First-principles data

Calculations on LiSc(CN2)2 (P2/m) with GGA-PBEsol (remark: without LO-TO splitting) yield a maximum zone-center phonon frequency (no LO-TO splitting) of 2061 cm⁻¹.

Calculations on fluorite-type lanthanum dihydride (+1% equibiaxial strain in (001), other strain components zero) with GGA-PBEsol (remark: without LO-TO splitting) yield a maximum zone-center phonon frequency (no LO-TO splitting) of 942 cm⁻¹.

With GGA-PBEsol, we obtain for MoPt2 (Immm) (remark: without LO-TO splitting) a maximum zone-center phonon frequency (no LO-TO splitting) of 186 cm⁻¹.

With GGA-PBE, we obtain for rock-salt CsF (Fm-3m) (remark: without LO-TO splitting) a maximum zone-center phonon frequency (no LO-TO splitting) of 99 cm⁻¹. Experiment gives CsF (Fm-3m) a highest zone-centre phonon of 127 cm⁻¹ (film, far-infrared transmission).

Calculations on CdPbSe2 (P-4m2) with GGA-PBEsol (remark: without LO-TO splitting) yield a maximum zone-center phonon frequency (no LO-TO splitting) of 161 cm⁻¹.

Calculations on cesium dichloroiodide (R-3m) with GGA-PBEsol (remark: without LO-TO splitting) yield a maximum zone-center phonon frequency (no LO-TO splitting) of 264 cm⁻¹.

Calculations on Ga5As2PS3 (Pmm2) with r²SCAN (remark: without LO-TO splitting) yield a maximum zone-center phonon frequency (no LO-TO splitting) of 415 cm⁻¹.

With r²SCAN, we obtain for HfZr3N4 (P4/mmm) (remark: without LO-TO splitting) a maximum zone-center phonon frequency (no LO-TO splitting) of 509 cm⁻¹.